Calculated properties

an estimate of Ce³⁺'s light (r²SCAN+U ΔSCF and a learned potential's force constants) predicts that Ba1 Cd1 Cl4 (I41/a) has an estimated Stokes shift for trivalent cerium of 0.13 eV and an estimated PL linewidth of each Ce(III) doublet component at T = 300 K of 142 meV.
an estimate of Ce³⁺'s light (r²SCAN+U ΔSCF and a learned potential's force constants) predicts that Al2 O4 Sr1 (R-3m) has an estimated Stokes shift for trivalent cerium of 0.31 eV and an estimated PL linewidth of each Ce(III) doublet component at T = 300 K of 233 meV.